Lattice constant a, by material and method

Gd2Pd2Pb (P4/mbm)
- calculated, PBE+U: 7.96 Å
- calculated, PBEsol: 7.737 Å
- experiment: 7.783 Å (diffraction)

Ba2PCl (R-3m)
- calculated, LDA: 4.556 Å
- calculated, PBEsol: 4.588 Å
- calculated, r2SCAN: 4.66 Å
- experiment: 4.631 Å (diffraction)

NaUF6 (R-3)
- calculated, PBEsol: 7.3 Å
- experiment: 5.41 Å (single crystal, 100 K, single-crystal X-ray diffraction)

BaZnSb2 (I4/mmm)
- calculated, r2SCAN: 4.469 Å
- experiment: 4.584 Å (SrZnBi2 type, single crystal, X-ray diffraction)

Ruddlesden–Popper Sr3Ti2O7 (I4/mmm)
- calculated, PBEsol: 3.887 Å
- calculated, r2SCAN: 3.902 Å
- calculated, vdW-DF2: 3.982 Å
- calculated, BLYP: 3.97 Å
- calculated, PBE0: 3.892 Å
- calculated, PBE: 3.935 Å
- calculated, LDA: 3.847 Å
- calculated, revPBE: 3.962 Å
- experiment: 3.9 Å (Ruddlesden-Popper)

lizardite-1T (Mg3H4Si2O9)
- calculated, HSE06+D3: 5.294 Å
- experiment: 5.31 Å (lizardite 1T)
- experiment: 5.335 Å (lizardite, natural serpentinite sample, powder XRD)
- experiment: 5.325 Å (lizardite)
- experiment: 5.326 Å (293 K, diffraction)

EuAl2Si2 (P-3m1)
- calculated, PBEsol: 4.161 Å
- calculated, PBE: 4.192 Å
- experiment: 4.18 Å (295 K, powder X-ray diffraction)
- experiment: 4.178 Å (single crystal, 298 K, single-crystal X-ray diffraction)
- experiment: 4.181 Å (293 K, diffraction)

double perovskite Ba2UZnO6
- calculated, HSE06: 8.391 Å
- calculated, PBEsol: 8.347 Å
- calculated, r2SCAN: 8.398 Å
- experiment: 8.397 Å (experimental value quoted from Galasso)

ScPdGe (P-62m)
- calculated, PBEsol: 6.653 Å
- experiment: 6.708 Å (Guinier powder X-ray diffraction)
- experiment: 6.704 Å (ZrNiAl type)

hR6-CaSi2
- calculated, r2SCAN: 3.869 Å
- calculated, PBE: 3.878 Å
- calculated, PBEsol: 3.853 Å
- experiment: 3.856 Å (6R polytype, hexagonal setting, powder X-ray diffraction with LaB6 standard)
- experiment: 3.88 Å (C12)

Rb2SnCl6 (Fm-3m)
- calculated, LDA: 9.747 Å
- experiment: 10.02 Å (single crystal, 105 K, single-crystal X-ray diffraction)
- experiment: 10.137 Å (cubic, 293 K, X-ray diffraction)
- experiment: 10.12 Å (K2PtCl6 type (J11))

Hf2BSe (P63/mmc)
- calculated, r2SCAN: 3.533 Å
- experiment: 3.522 Å
- experiment: 3.523 Å (X-ray diffraction)

PdMgF6 (R-3)
- calculated, r2SCAN: 4.953 Å
- calculated, PBEsol: 4.978 Å
- experiment: 4.98 Å (powder)

Na3PS4 (I-43m)
- calculated, PBEsol: 6.918 Å
- experiment: 6.978 Å (powder)
- experiment: 6.997 Å (cubic)

1T-PtSe2 (P-3m1)
- calculated, rev-vdW-DF2: 3.784 Å
- calculated, r²SCAN+rVV10: 3.73 Å
- calculated, PBE+D3(BJ): 3.772 Å
- calculated, rVV10: 3.828 Å
- calculated, r²SCAN+D3(BJ): 3.731 Å
- calculated, PBEsol: 3.761 Å
- experiment: 3.728 Å (Cd(OH)2 type, 293 K, X-ray powder diffraction)
- experiment: 3.724 Å (trigonal, C6)
- experiment: 3.732 Å (CdI2 type)
- experiment: 3.75 Å (hexagonal)

AgCd (Pm-3m)
- calculated, LDA: 3.27 Å
- calculated, PBE: 3.39 Å
- calculated, PBEsol: 3.308 Å
- calculated, r2SCAN: 3.348 Å
- experiment: 3.325 Å (B2 (CsCl type))
- experiment: 3.332 Å (β' (B2), stable below 210 °C)